Crystal & Symmetry & Method & Theoretical band-gap energy [eV] & experiment \\
\hline
Cu6ZnO8 & Fm-3m & HSE & 0.00 & - \\
wolframite-type ScNbO4 & P2/c & MVS & 4.13 & band gap 4.8 eV (monoclinic wolframite-type, powder, UV-vis diffuse reflectance) \\
ordered Sr0.5Ca0.5Cu2Ge & P-6m2 & HSE & 0.00 & - \\
Mg3Sc2Al8Te8S10 & P2/m & HSE06+D3 & 1.57 & - \\